First-principles data

r²SCAN+rVV10 run on amorphous 66.7SiO2–16.7B2O3–16.7K2O (mol%) (remark: a learned potential made the glass) finished: longitudinal sound velocity = 4.22 km/s, transverse sound velocity vt = 2.45 km/s
MS2 run on AuBe5-type ZrNi5 in F-43m, #216 finished: longitudinal sound velocity = 6.24 km/s, vT = 3.46 km/s, Debye temperature θD = 499 K; vs experiment: Debye temperature 485 K (AuBe5 type)
r²SCAN+rVV10 run on cubic Mg2Ge finished: longitudinal sound velocity = 6.27 km/s, vT = 4.00 km/s, Debye temperature θD = 471 K; vs experiment: Debye temperature 492 K (from elastic constants measured by sound velocities at 80-300 K)
vdW-DF3-opt2 run on Co2Al5 in P63/mmc finished: longitudinal sound velocity = 7.46 km/s, vT = 4.41 km/s, Debye temperature θD = 608 K; vs experiment: Debye temperature 601 K (single crystal, calorimetric, relaxation calorimetry)